Computed values

Calculations on SrTeO4 (strontium tellurate) in Pbcn, No. 60 with r²SCAN, harmonic yield a ratio of the lowest phonon gap's upper edge to its lower (1 if there is no gap) by r2SCAN of 1.04, a zero-point energy by r2SCAN of 67.4 meV per atom and a vibrational entropy at 298 K by r2SCAN of 126.0 J/(mol K).

With PBEsol+DMFT, we obtain for V3FeCo4 in I4/mmm, No. 139 (under an applied pressure of 5 GPa) an electronic heat capacity coefficient γ of 29.328 mJ/(mol K²).

Calculations on MoBr6 in R-3 (at 4 GPa) with PBEsol+DMFT yield an electronic heat capacity coefficient γ of 0.525 mJ/(mol K²).

With r²SCAN+rVV10, we obtain for CuAlGeTe4 in I-4, No. 82 an isochoric heat capacity (50 K) of 72.8 J/(mol K), an isochoric heat capacity (100 K) of 122.5 J/(mol K), an isochoric heat capacity (200 K) of 156.1 J/(mol K), an isochoric heat capacity (298 K) of 165.9 J/(mol K), an isochoric heat capacity (600 K) of 172.2 J/(mol K) and an isochoric heat capacity (1000 K) of 173.6 J/(mol K).

With r2SCAN, we obtain for EuNiIO6 in P312 an energy above hull of 0.0 meV/atom, a cohesive energy of 4.21 eV/atom, a states at Fermi level of 0.35 per eV per atom, an unenhanced Sommerfeld coefficient of 7.38 mJ/(mol K²), a density of 6.25 g/cm³ and a formation energy with spin-orbit coupling of -1.412 eV/atom.

With r2SCAN, we obtain for NiRuGa2 in P4/mmm, No. 123 an energy above hull of 10 meV/atom, a cohesive energy of 4.55 eV/atom, a states at Fermi level of 0.34 per eV per atom, an unenhanced Sommerfeld coefficient of 3.20 mJ/(mol K²) and a density of 9.73 g/cm³.

Calculations on Mn2Fe3Pt3 in R3m, No. 160 (under an applied pressure of 12 GPa) with PBEsol+DMFT yield an electronic heat capacity coefficient γ of 101.92 mJ/(mol K²).

As measured, NiTe (P63/mmc) has a standard entropy of 80.1 J/(mol K) (298 K). With r2SCAN, we obtain for hexagonal nickel(II) telluride (NiTe) a vibrational entropy (50 K) of 9.6 J/(mol K), a vibrational entropy (100 K) of 30.6 J/(mol K), a vibrational entropy (200 K) of 60.4 J/(mol K), a vibrational entropy (298 K) of 79.4 J/(mol K), a vibrational entropy (600 K) of 113.8 J/(mol K) and a vibrational entropy (1000 K) of 139.2 J/(mol K).

With r²SCAN+rVV10, we obtain for Sr4Bi2Sb in I-42d, No. 122 an energy above hull of 25 meV/atom, a cohesive energy of 3.38 eV/atom, a states at Fermi level of 0.79 per eV per atom, an unenhanced Sommerfeld coefficient of 13.09 mJ/(mol K²), a density of 5.83 g/cm³ and a formation energy with spin-orbit coupling of -1.157 eV/atom.

With PBEsol+DMFT, we obtain for Ir2CoPdSi2 in P3m1, No. 156 (biaxial ε∥ = -1%, (0001) plane) an electronic heat capacity coefficient γ of 28.866 mJ/(mol K²).

With PBEsol+DMFT, we obtain for Ti3Si2 in P4/mbm, No. 127 an electronic heat capacity coefficient γ of 11.860 mJ/(mol K²).

With r2SCAN, we obtain for La2YRh4Ga3 in P-4m2 an energy above hull of 41 meV/atom, a cohesive energy of 5.08 eV/atom, a states at Fermi level of 0.64 per eV per atom, an unenhanced Sommerfeld coefficient of 15.2 mJ/(mol K²) and a density of 8.13 g/cm³.

Experiment gives PbO (red, P4/nmm) a heat capacity of 10.94 cal/(mol K) (298 K). With r²SCAN+rVV10, we obtain for PbO (lead(II) oxide) in Pmn2_1, No. 31 an isochoric heat capacity (50 K) of 17.4 J/(mol K), an isochoric heat capacity (100 K) of 28.2 J/(mol K), an isochoric heat capacity (200 K) of 40.0 J/(mol K), an isochoric heat capacity (298 K) of 44.6 J/(mol K), an isochoric heat capacity (600 K) of 48.4 J/(mol K) and an isochoric heat capacity (1000 K) of 49.4 J/(mol K).

With r²SCAN+rVV10, we obtain for amorphous (ZnO)0.571(In2O3)0.161(HfO2)0.186(Ga2O3)0.081 (remark: a learned potential made the glass) a vibrational entropy at 300 K of 2.69 k_B per atom and a zero-point energy of 61.1 meV/atom.

With r2SCAN, we obtain for RhPdPtSn in Pmmm, No. 47 an energy above hull of 39 meV/atom, a cohesive energy of 4.99 eV/atom, a states at Fermi level of 0.96 per eV per atom, an unenhanced Sommerfeld coefficient of 9.08 mJ/(mol K²), a density of 13.77 g/cm³ and a formation energy with spin-orbit coupling of -0.359 eV/atom.

Calculations on Li7TcO6 in R3 with r2SCAN yield an energy above hull of 46 meV/atom, a cohesive energy of 4.41 eV/atom, a states at Fermi level of 0.07 per eV per atom, an unenhanced Sommerfeld coefficient of 2.5 mJ/(mol K²) and a density of 3.22 g/cm³.

Calculations on DyNiIn2 in Cmcm with r2SCAN yield an energy above hull of 0.0 meV/atom, a states at Fermi level of 0.42 per eV per atom, an unenhanced Sommerfeld coefficient of 3.92 mJ/(mol K²) and a density of 9.16 g/cm³.

Calculations on ordered Ta0.5Nb0.5VO3 in R3, No. 146 with r²SCAN+U yield a vibrational entropy (50 K) of 4.5 J/(mol K), a vibrational entropy (100 K) of 20.0 J/(mol K), a vibrational entropy (200 K) of 58.5 J/(mol K), a vibrational entropy (298 K) of 93.0 J/(mol K), a vibrational entropy (600 K) of 169.0 J/(mol K) and a vibrational entropy (1000 K) of 230.0 J/(mol K).

With PBEsol+DMFT, we obtain for TaMo2Si6 in C222, No. 21 an electronic heat capacity coefficient γ of 6.093 mJ/(mol K²).

With r²SCAN+rVV10, we obtain for Mg10AuBi4 in I4/m, No. 87 an energy above hull of 39 meV/atom, a cohesive energy of 2.42 eV/atom, a states at Fermi level of 0.30 per eV per atom, an unenhanced Sommerfeld coefficient of 10.5 mJ/(mol K²), a density of 5.29 g/cm³ and a formation energy with spin-orbit coupling of -0.261 eV/atom.

Calculations on NbCuSi in P4/nmm with r²SCAN, quasi-harmonic to first order, at constant pressure, with the electrons' part, if any yield a heat capacity at constant pressure at 300 K by r2SCAN of 67.2 J/(mol K).

Calculations on MnPd3 in Fm-3m, No. 225 with r2SCAN yield an energy above hull of 70 meV/atom, a cohesive energy of 4.18 eV/atom, a states at Fermi level of 0.29 per eV per atom, an unenhanced Sommerfeld coefficient of 2.68 mJ/(mol K²) and a density of 10.3 g/cm³.

Calculations on Nb4AlSiC2 in P-6m2, No. 187 with PBEsol+DMFT yield an electronic heat capacity coefficient γ of 5.880 mJ/(mol K²).

With r2SCAN, we obtain for Zr2Zn7 in R-3m, No. 166 an energy above hull of 35 meV/atom, a cohesive energy of 2.67 eV/atom, a states at Fermi level of 0.49 per eV per atom, an unenhanced Sommerfeld coefficient of 10.26 mJ/(mol K²) and a density of 7.51 g/cm³.

Calculations on Ni8ZnSn2 in Immm, No. 71 with r2SCAN yield an energy above hull of 70 meV/atom, a cohesive energy of 4.18 eV/atom, a states at Fermi level of 0.87 per eV per atom, an unenhanced Sommerfeld coefficient of 22.4 mJ/(mol K²), a density of 9.14 g/cm³ and a formation energy with spin-orbit coupling of -0.073 eV/atom.

Calculations on amorphous Zr73W27 (at.%) with r2SCAN (remark: a learned potential made the glass) yield a states at Fermi level of 1 per eV per atom and a bare Sommerfeld coefficient of 3.0 ×10⁻⁴ k_B/K per atom.

Calculations on Sc4GeTe3 in Cmmm with r²SCAN, harmonic yield a ratio of the lowest phonon gap's upper edge to its lower (1 if there is no gap) by r2SCAN of 1, a zero-point energy by r2SCAN of 27.6 meV per atom and a vibrational entropy at 298 K by r2SCAN of 289.6 J/(mol K).

Calculations on YSc2N3 in P-3m1, No. 164 with r2SCAN yield a vibrational entropy (50 K) of 2.4 J/(mol K), a vibrational entropy (100 K) of 17.4 J/(mol K), a vibrational entropy (200 K) of 63.0 J/(mol K), a vibrational entropy (298 K) of 105.0 J/(mol K), a vibrational entropy (600 K) of 196.8 J/(mol K) and a vibrational entropy (1000 K) of 270.0 J/(mol K).

With r2SCAN, we obtain for Ca2AgZn2 in C2/c, No. 15 an energy above hull of 45 meV/atom, a cohesive energy of 2.26 eV/atom, a states at Fermi level of 0.66 per eV per atom, an unenhanced Sommerfeld coefficient of 7.80 mJ/(mol K²) and a density of 4.60 g/cm³.

With r²SCAN+rVV10, we obtain for skippenite (Bi2TeSe2) in R-3m an isochoric heat capacity (50 K) of 72.0 J/(mol K), an isochoric heat capacity (100 K) of 105.5 J/(mol K), an isochoric heat capacity (200 K) of 119.5 J/(mol K), an isochoric heat capacity (298 K) of 122.0 J/(mol K), an isochoric heat capacity (600 K) of 124.0 J/(mol K) and an isochoric heat capacity (1000 K) of 124.5 J/(mol K).

Calculations on Cr3Fe3N2 in P312, No. 149 (2/2 superlattice) with PBEsol+DMFT yield an electronic heat capacity coefficient γ of 54.552 mJ/(mol K²).

Experiment gives TiCl2 (P-3m1) a heat capacity of 69.84 J/(mol K) (298.15 K, low-temperature calorimetry). With r²SCAN+U+rVV10, we obtain for CdI2-type TiCl2 in P-3m1 an isochoric heat capacity (50 K) of 16.8 J/(mol K), an isochoric heat capacity (100 K) of 41.7 J/(mol K), an isochoric heat capacity (200 K) of 63.0 J/(mol K), an isochoric heat capacity (298 K) of 69.0 J/(mol K), an isochoric heat capacity (600 K) of 73.2 J/(mol K) and an isochoric heat capacity (1000 K) of 74.4 J/(mol K).